First-principles data

Calculations on β-divanadium pentoxide (+1.2% biaxial strain in the (001) plane) with PET-OMAD-S+D3(BJ) (machine-learned potential) (remark: without LO-TO splitting) yield a maximum zone-center phonon frequency (no LO-TO splitting) of 1074 cm⁻¹. Experimentally, unstrained V2O5 (P21/m) has a highest zone-centre phonon of 1017 cm⁻¹ (powder, Raman spectroscopy).